Simulation summary

compound; space group; system; theory; remark; result; experimental value
WMoGeSi3; Cm; -; r²SCAN+SOC; -; DOS within ~0.2 eV of E_F 0.076 states/eV per atom; -
Sr2NiPd4Sn3; P-4m2; -; r²SCAN; -; "minimum Ni–Pd interatomic distance 2.63 Å; minimum Pd–Sn interatomic distance 2.63 Å; minimum Sr–Pd interatomic distance 3.44 Å"; -
SrSeO3; Pnma; (100) surface, 12.5 Å film; LDA; -; surface ionization energy 5.88 eV; -
CaZnV2O7; C2; -; r²SCAN+D3(BJ)-ATM; -; mean atomic volume 13.0 A^3/atom; -
V4W3Mo4; I4/mmm; -; r²SCAN; -; N(E_F) with SOC 0.56 per eV per atom; -
MoSi2-type Hf2Cu; I4/mmm; -; PBEsol + spin-orbit coupling; -; "electron-phonon coupling strength 0.29; relative contribution of the three lowest phonon branches to λ 55 %; critical temperature for superconductivity 0.00 K; superconducting Tc from anisotropic theory 0.00 K; γ (with electron-phonon mass enhancement) 4.2 mJ/(K² mol of formula units); spin-summed Fermi-level DOS 0.46 per eV per atom"; -
MgZn7O8; P3m1; -; the Bethe-Salpeter equation for an X-ray absorption spectrum (on r²SCAN's bands); -; Bethe–Salpeter O 1s photoabsorption cross section at the lowest-energy peak 1.80 Mb; -
In5Ga2P7; P1; substitutional Pb on the In site (Pb_In) (site 3 of 5), 1 of 10 replaced; mBEEF; -; "computed largest gap near E_F 0.733 eV; computed energy of the lowest unoccupied state relative to the highest occupied state 0.000 eV"; -
2H-tungsten disulfide; P63/mmc; vacancy-N pair (V_W–N_S); HSE06; shallow levels aren't counted; highest stable q 0 e; -
CaInBr6; Fm-3m; -; GGA-PBEsol; -; bulk modulus B 23 GPa; -
W2FeIr9; P4/mmm; -; r²SCAN; -; computed E_g 0.00 eV; -
Cu8PdPt; P4/m; keeping the Ir8PdPt lattice; optB88-vdW; -; computed E_g 0.00 eV; -
Ca2Ni3Cu; R-3m; -; r²SCAN; -; "Ca 3d PDOS at E_F (states/eV/Ca atom) 0.31; Ni 3d PDOS at E_F (states/eV/Ni atom) 0.83; Cu 3d PDOS at E_F (states/eV/Cu atom) 0.11"; -
L12 trititanium aluminide; -; -; r²SCAN; -; "G-modulus 68 GPa; Young's modulus E 169 GPa"; Ti3Al (P63/mmc): shear modulus = 59 GPa, Young's modulus = 145 GPa (polycrystal, 298 K, stoichiometric binary)
CrNbN; P4/nmm; -; r²SCAN; -; "reflection dip wavelength λ_dip 730 nm; reflectivity at the dip wavelength 46 %"; -
Zn3In2Se6; R3; -; r²SCAN and r²SCAN+rVV10; -; "ordinary refractive index 2.588; index of refraction for c-polarized light 2.590"; -
PdAgZnTl; F-43m; -; GGA-PBEsol; -; computed E_g 0.00 eV; -
Nb2FeCoNi2GaAl; Pmm2; -; GGA-PBEsol; -; mean atomic volume 12.8 A^3/atom; -
diamond cubic Si; Fd-3m; Sb on Si's site next to interstitial Si; r²SCAN; the host may rearrange around Sb_Si–Si_i(-1); charge-state transition level (0/−1) referenced to the VBM 0.64 eV; -
YV2Ga2; I4/mmm; -; GAM; -; DOS within ~0.2 eV of E_F 0.858 states/eV per atom; -
AuInAs2; P2/m; -; r²SCAN; -; "color coordinate L* 84; CIELAB a* -1; CIE 1976 b* coordinate 2; chroma (C*_ab) 2"; -
MgRhCu2; P4/mmm; -; r²SCAN; -; "Drude plasma frequency 5.60 eV; r.m.s. Fermi speed 5.42 ×10⁵ m/s; bulk resistivity × electron mean free path 9.35 ×10⁻¹⁶ Ω m²; lowest plasma frequency ω_p 5.38 eV; maximum plasma frequency 5.71 eV; best-axis ρλ 9.16 ×10⁻¹⁶ Ω m²"; -
Al10Si2O19; Pm; hole-type charge carriers; r²SCAN + spin-orbit coupling; The holes are so heavy that they may hop rather than move in bands, which the calculation assumes; "Seebeck coefficient (1e+18 cm⁻³ doping, 300 K) 778 μV K⁻¹; Seebeck coefficient (1e+19 cm⁻³ doping, 300 K) 579 μV K⁻¹; Seebeck coefficient (1e+20 cm⁻³ doping, 300 K) 380 μV K⁻¹; Seebeck coefficient (1e+21 cm⁻³ doping, 300 K) 172 μV K⁻¹"; -
Ta2Ni3S8; Pbam; -; r²SCAN; -; "r.m.s. amplitude of vibration of nickel parallel to the a axis at 298 K 0.082 Å; rms displacement of Ni along the b axis at 298 K 0.081 Å; root mean square atomic displacement (Ni, ∥ c, 298 K) 0.080 Å; r.m.s. amplitude of vibration of tantalum parallel to the a axis at 298 K 0.074 Å; rms displacement of Ta along the b axis at 298 K 0.076 Å; root mean square atomic displacement (Ta, ∥ c, 298 K) 0.065 Å"; -